Computed values

Experiment gives Ga2Te5 (I4/m) a smallest direct gap of 1.36 eV (film, optical absorption corrected for scattering). Within r2SCAN meta-GGA, Ga2Te5 in Cmc21 is found to have a r2SCAN gap without the coupling of 0.96 eV.